With PBE, we obtain for VNi8 (I4/mmm) a largest atomic moment of 0.29 μB, a magnetisation of 0.19 T and a size of the spin polarisation at Fermi level of 48 %. Calculations on wolframite-type FeWO4 with r²SCAN+U yield a largest atomic moment of 3.45 μB, a magnetisation of 0.00 T and a lead of parallel spins over the best other order of -5 meV per magnetic atom. In experiments on it, the ordered moment is 4.75 μB (for Fe, at 30 K, by neutron diffraction, on a powder). Calculations on Nb2CoB2 (P4/mbm) with r2SCAN yield a largest atomic moment of 1.70 μB, a magnetisation of 0.42 T, a size of the spin polarisation at Fermi level of 6 % and a lead of parallel spins over the best other order of 17.5 meV per magnetic atom. Calculations on Y2Fe8Co9 (P6/mmm) with r2SCAN yield a largest atomic moment of 3.09 μB, a magnetisation of 1.69 T, a size of the spin polarisation at Fermi level of 38 % and a lead of parallel spins over the best other order of 119 meV per magnetic atom. With r2SCAN, we obtain for NaSr2OsTc2O9 (P-3) a largest atomic moment of 1.47 μB and a magnetisation of 0.00 T. With r2SCAN, we obtain for Mn2Co2PdSb (P-3m1) a largest atomic moment of 3.83 μB, a magnetisation of 1.52 T, a size of the spin polarisation at Fermi level of 100 % and a lead of parallel spins over the best other order of 74 meV per magnetic atom. Calculations on Sr2Gd3Mg4 (I4/mmm) with PBE yield a largest atomic moment of 7.17 μB, a magnetisation of 0.30 T, a size of the spin polarisation at Fermi level of 4 % and a lead of parallel spins over the best other order of -6 meV per magnetic atom. Calculations on LiFeF4 (P-1) with r2SCAN yield a largest atomic moment of 3.98 μB, a magnetisation of 0.29 T and a lead of parallel spins over the best other order of -101 meV per magnetic atom. Calculations on Sr3CaMn2FeO10 (I4mm) with r2SCAN (remark: the magnetic order is undecided) yield a largest atomic moment of 2.99 μB, a magnetisation of 0.14 T, a size of the spin polarisation at Fermi level of 2 % and a lead of parallel spins over the best other order of -4 meV per magnetic atom. Calculations on NaMnCl4 (P21/c) with r²SCAN+U yield a largest atomic moment of 3.79 μB, a magnetisation of 0.33 T and a lead of parallel spins over the best other order of 1.6 meV per magnetic atom. Calculations on Li2CrO3 (Cmc21) with r²SCAN+U yield a largest atomic moment of 1.53 μB, a magnetisation of 0.37 T and a lead of parallel spins over the best other order of 1 meV per magnetic atom. Calculations on FePdF6 (C2/m) with r²SCAN+U yield a largest atomic moment of 4.04 μB, a magnetisation of 0.32 T and a lead of parallel spins over the best other order of -13 meV per magnetic atom. Calculations on CdVF4 (P21/c) with r²SCAN+U (remark: the magnetic order is undecided) yield a largest atomic moment of 2.27 μB, a magnetisation of 0.46 T and a lead of parallel spins over the best other order of 0.0 meV per magnetic atom. With r2SCAN, we obtain for Li2Fe5S8 (P1) a largest atomic moment of 3.41 μB, a magnetisation of 0.15 T and a lead of parallel spins over the best other order of -451 meV per magnetic atom. Calculations on LaTh2FeSb6 (C2) with r2SCAN yield a largest atomic moment of 2.66 μB, a magnetisation of 0.00 T, a size of the spin polarisation at Fermi level of 0.0 % and a lead of parallel spins over the best other order of -70 meV per magnetic atom. Calculations on CuFe4Au3O12 (Im-3) with r2SCAN yield a largest atomic moment of 3.62 μB, a magnetisation of 0.03 T, a size of the spin polarisation at Fermi level of 60 % and a lead of parallel spins over the best other order of -43 meV per magnetic atom. Calculations on PbMn19O20 (I-4) with r²SCAN+U yield a largest atomic moment of 4.01 μB, a magnetisation of 0.11 T and a lead of parallel spins over the best other order of -167 meV per magnetic atom. Calculations on LaCoO2F (P4/mmm) with r2SCAN yield a largest atomic moment of 2.40 μB, a magnetisation of 0.00 T and a lead of parallel spins over the best other order of -184 meV per magnetic atom. With r²SCAN+U, we obtain for Ba2Ti5O9 (Pmm2) a largest atomic moment of 0.68 μB, a magnetisation of 0.00 T and a lead of parallel spins over the best other order of -50 meV per magnetic atom. Calculations on half-Heusler TiNiSb with r2SCAN yield a largest atomic moment of 0.45 μB, a magnetisation of 0.00 T, a size of the spin polarisation at Fermi level of 0.0 % and a lead of parallel spins over the best other order of -9 meV per magnetic atom. With r2SCAN, we obtain for Co8H (P-3m1) a largest atomic moment of 1.98 μB, a magnetisation of 1.87 T, a size of the spin polarisation at Fermi level of 66 % and a lead of parallel spins over the best other order of 140 meV per magnetic atom. Calculations on Ba2NiMnO6 (Fm-3m) with r²SCAN+U yield a largest atomic moment of 2.86 μB and a magnetisation of 0.28 T. With r²SCAN+U, we obtain for CsK2FeO4 (I-42m) (remark: the magnetic order is undecided) a largest atomic moment of 2.37 μB, a magnetisation of 0.00 T and a lead of parallel spins over the best other order of -0.8 meV per magnetic atom. With r2SCAN, we obtain for Mn2BiSb (Pmmn) a largest atomic moment of 4.00 μB, a magnetisation of 0.98 T, a size of the spin polarisation at Fermi level of 7 % and a lead of parallel spins over the best other order of 74 meV per magnetic atom. Calculations on Ag3Cu2F7 (Cmmm) with r2SCAN yield a largest atomic moment of 0.72 μB, a magnetisation of 0.00 T and a lead of parallel spins over the best other order of -85.8 meV per magnetic atom. With r²SCAN+rVV10, we obtain for VF2 (P-31m) (remark: the magnetic order is undecided) a largest atomic moment of 2.27 μB, a magnetisation of 0.33 T and a lead of parallel spins over the best other order of -61 meV per magnetic atom. Calculations on Sr3AgFe2O8 (Pmm2) with r2SCAN yield a largest atomic moment of 3.23 μB, a magnetisation of 0.00 T, a size of the spin polarisation at Fermi level of 0.0 % and a lead of parallel spins over the best other order of -22 meV per magnetic atom. With r²SCAN+rVV10, we obtain for CsMoCl4 (P4/mbm) a largest atomic moment of 1.96 μB, a magnetisation of 0.00 T and a lead of parallel spins over the best other order of -19 meV per magnetic atom. With r²SCAN+U+rVV10, we obtain for SrCrO2 (Cmcm) a largest atomic moment of 2.82 μB, a magnetisation of 0.00 T and a lead of parallel spins over the best other order of -209 meV per magnetic atom. With r2SCAN, we obtain for AuRhF6 (R-3) a largest atomic moment of 0.82 μB, a magnetisation of 0.22 T and a lead of parallel spins over the best other order of 35 meV per magnetic atom. With r2SCAN, we obtain for SrEuSe2 (P-3m1) a largest atomic moment of 6.89 μB, a magnetisation of 0.67 T and a lead of parallel spins over the best other order of 1 meV per magnetic atom. Calculations on Cu4CrTeBr6 (I-4m2) with r²SCAN+U yield a largest atomic moment of 3.63 μB, a magnetisation of 0.13 T and a size of the spin polarisation at Fermi level of 12 %.